- orthorhombic B2Ni5Y (Immm): DFT-r2SCAN volume 11.0 Å3/atom
- Sr2Zn2As3 (C2/m): DFT-r2SCAN volume 24.0 Å3/atom; vs measured: volume = 23.86 Å³/atom (173 K, diffraction)
- hexagonal B4MgNb (P6/mmm): DFT-PBEsol volume 9.3 Å3/atom
- monoclinic Na3NiO6Sc2 (C2/m): r2SCAN+U volume 11.1 Å3/atom
- orthorhombic MoRu3 (Pmm2): DFT-PBEsol volume 13.8 Å3/atom
- CeTm2O4 (C2/m): r2SCAN+U volume 15.3 Å3/atom
- rhombohedral GaHf2Si3 (R-3m): PET-OMAD-S (machine-learned potential) volume 15.4 Å3/atom
- monoclinic KSb (P2_1/c): r2SCAN+rVV10 volume 37.5 Å3/atom; vs measured: volume = 37.39 Å³/atom (diffraction)
- trigonal Cd6S2Se3Te (P3m1): DFT-r2SCAN volume 28.7 Å3/atom
- TaNbAsP (Cm): PET-MAD-S 1.6 (machine-learned potential) volume 16.7 Å3/atom
- RaAg2Au4 (I4/mmm): DFT-r2SCAN volume 21.8 Å3/atom
- tetragonal AsBe2CaP (I4mm): SevenNet-0 (machine-learned potential) volume 16.3 Å3/atom
- orthorhombic B2CoIr2Sc (Cccm), under biaxial strain of +2% in the (010) plane: HSE03 volume 12.2 Å3/atom
- tetragonal Mg30MnO32Ti (P4/mmm): r2SCAN+U volume 9.4 Å3/atom
- In6GaAs6Sb (R3m), +3.6% biaxial strain in the (0001) plane: BEEF-vdW volume 32.0 Å3/atom
- orthorhombic AlCu6Mg5 (Immm): DFT-r2SCAN volume 14.8 Å3/atom